{"compound": "6H-Ba3NiRu2O9", "system": "at T = 300 K", "method": "r2SCAN+U", "cutoff frequency for 50% of the phonon heat transport [1/cm]": 59, "cutoff frequency for 90% of the phonon heat transport [1/cm]": 176}
{"compound": "orthorhombic Cu3Au8Zn2", "space_group": "Cmmm", "method": "r²SCAN", "Cu 3d partial density of states at the Fermi level per eV per Cu atom": 0.091, "Au 5d partial density of states at the Fermi level per eV per Au atom": 0.056, "Zn 3d partial density of states at the Fermi level per eV per Zn atom": 0.005}
{"compound": "monoclinic GaVO4", "space_group": "C2/m", "system": "vacant vanadium site, growth conditions giving the lowest defect formation energy", "method": "r2SCAN with HSE06 band edges", "formation energy at the VBM for charge state -5 [eV]": 18.06}
{"compound": "zinc-blende BP", "space_group": "F-43m", "system": "uniaxially strained by -2.4% along [001]", "method": "GGA-PBEsol", "average volume per atom [Å3/atom]": 11, "experiment": "unstrained BP (F-43m): volume 11.77 Å³/atom (diffraction)"}
{"compound": "Y2Hf2O5Se2", "space_group": "I4/mmm", "system": "Se vacancy", "method": "DD-RSH-CAM", "remark": "further charges may be stable", "double donor level (1+/2+) above Ev [eV]": 1.94, "double donor level (1+/2+) below Ec [eV]": 1.67, "donor level (0/1+) above Ev [eV]": 2.57, "donor level (0/1+) below Ec [eV]": 1.04}
{"compound": "Ce3Al", "space_group": "P63/mmc", "method": "r²SCAN", "ΔHf [eV atom⁻¹]": -0.2, "experiment": "formation enthalpy -110 kJ/mol (at 300 K, by direct isoperibol calorimetry)"}
{"compound": "monoclinic C6H10N3O11P2Tb", "space_group": "C2/c", "method": "r2SCAN+rVV10", "⟨q_Bader⟩(Tb) [e]": 2.37, "⟨q_Bader⟩(C) [e]": 0.52, "⟨q_Bader⟩(P) [e]": 3.68, "⟨q_Bader⟩(O) [e]": -1.21, "⟨q_Bader⟩(N) [e]": -0.57, "⟨q_Bader⟩(H) [e]": 0.22}
{"compound": "tetragonal VMn3Co4", "space_group": "I4/mmm", "method": "r²SCAN", "ħω_p (intraband, unscreened) [eV]": 2.46, "lowest of the three principal unscreened plasma energies [eV]": 1.98, "lowest plasmon frequency [eV]": 15.70, "solar energy absorption of an opaque layer [%]": 40, "visible light transmission (VLT) through a 10 nm film [%]": 15, "spectral width of the indefinite-permittivity range [eV]": 0.00}
{"compound": "monoclinic FeNiPt8", "space_group": "P2/m", "method": "GGA-PBEsol", "bulk modulus K [GPa]": 269}
{"compound": "Y0.625Ca0.375TiO3", "space_group": "Pnma", "system": "random alloy", "method": "r2SCAN+U", "average volume per atom [Å3/atom]": 11}
{"compound": "monoclinic Ba6O5Se", "space_group": "C2/m", "method": "HSE", "theoretical energy band gap [eV]": 3.2}
{"compound": "monoclinic RbK2Tl3I6", "space_group": "C2/m", "method": "r²SCAN", "average distance between Rb and its 6 nearest neighbours [Å]": 3.641, "average distance between K and its 6 nearest neighbours [Å]": 3.556}